Simulation summary

[the RPA on formation and cohesion (on r²SCAN's orbitals)] AlC2Sr (space group R-3m, no. 166): formation energy by the RPA = -0.17 eV per atom, cohesive energy by the RPA = 4.91 eV per atom
[the RPA on formation and cohesion (on r²SCAN's orbitals)] D023 hafnium trialuminide (space group I4/mmm, no. 139): formation energy by the RPA = -0.40 eV per atom, cohesive energy by the RPA = 4.41 eV per atom; vs lab value: formation enthalpy = -148 kJ/mol, or -0.3835 eV/atom (powder, 300 K, high-temperature direct drop calorimetry)
[the RPA on formation and cohesion (on r²SCAN's orbitals)] NaCl-type strontia: formation energy by the RPA = -3.04 eV per atom, cohesive energy by the RPA = 5.03 eV per atom; vs lab value: formation enthalpy = -592 kJ/mol (298 K, Kubaschewski thermochemical tables), cohesive energy = 5.2008 eV per atom (cubic, 0 K)